PBEsol predicts that ordered Hf0.25Zr0.75N (space group P-6m2) has an elastic stiffness constant C33 of 549.9 GPa, an elastic stiffness constant C44 of 132.3 GPa, a Hill-averaged Poisson ratio of 0.245, an aggregate compressional wave velocity VP of 7.354 km/s, a transverse elastic wave velocity in the polycrystal of 4.272 km/s and a θD from elastic constants of 621.8 K. r²SCAN+rVV10 predicts that orthorhombic carnegieite NaAlSiO4 has a V/N of 12.9 Å³ per atom. In experiments on it, the volume is 13.26 Å³/atom (diffraction). r²SCAN+D4 gives TeS (space group P3_221) a lowest Γ-point optical vibrational wavenumber of 58 cm^-1 and a highest phonon frequency at Γ with the non-analytical term correction of 303 cm^-1. PET-OMat-S (machine-learned potential) gives NiRuAl2 (space group P4/mmm) a wavenumber of the lowest-lying optical phonon at the Brillouin zone centre (negative if imaginary) of 160.7 cm^-1. GW (G0W0 from r²SCAN) gives LiMgVO4 (space group Cmcm) (start: r²SCAN) a calculated electronic band gap of 5.96 eV. In the lab, it shows a band gap of 3.43 eV (powder, UV-Vis diffuse reflectance). r2SCAN predicts that HfSn2GeO8 (space group Cmm2) (+3% axial strain in the [100] direction) has a mh* (harmonic average over directions) of 1.607 m_e. r2SCAN gives TiPN3 (space group C2/c) a mass per unit volume of 4.08 g/cm3, an E_hull (compound itself excluded from the hull) of 76 meV atom⁻¹ and a crystal binding energy relative to isolated atoms of 5.51 eV atom⁻¹. PBEsol predicts that A15 Nb3Ga (space group Pm-3n) (on the lattice of Nb3Sb) has a N(E) within ~0.2 eV of EF of 1.626 states/eV per atom. PBEsol predicts that MgZnSe2 (space group P3m1) (-1.5% biaxial strain in the (0001) plane, other dimensions held) has a mh* (harmonic average over directions) of 0.342 m_e and a strain energy of 5.195 meV atom⁻¹. LDA gives zinc-blende BeSe (space group F-43m) (at 20 GPa) a calculated minimum direct energy gap of 4.838 eV. When BeSe (zincblende, F-43m) at ambient pressure is measured, the smallest direct gap is 5.5 eV (direct gap at zone centre). HSE06 predicts that LiCrSe2 (space group P6_3mc) has a calculated lowest direct bandgap of 2.04 eV. PBEsol predicts that Zr2VN3 (space group P-3m1) (remark: doubtful) has a wavenumber of the lowest-lying optical phonon at the Brillouin zone centre (negative if imaginary) of 151.4 cm^-1. PET-OMat-S (machine-learned potential) predicts that hcp Hf (space group P6_3/mmc) (+6.75% [1-100]/[11-20] shear strain) has a strain energy of 18.59 meV atom⁻¹ and a shearing stress (τ) of 3.695 GPa. r2SCAN predicts that Ac2Hg3Ga4Sn (space group P-4m2) has a calculated electronic band gap of 0.00 eV. HSE06 predicts that ordered Sr0.5Ca0.5O (space group R-3m) has a formation energy of -2.85 eV atom⁻¹. PET-MAD-S 1.6 (machine-learned potential) predicts that Nb2AsP (space group P-6m2) has a Voigt–Reuss–Hill shear modulus of 109.7 GPa, a polycrystalline Young's modulus (Hill) of 268.7 GPa, an elastic stiffness constant C11 of 249.5 GPa, an elastic stiffness constant C12 of 92.29 GPa, an elastic stiffness constant C13 of 114.4 GPa and an elastic stiffness constant C33 of 352.3 GPa.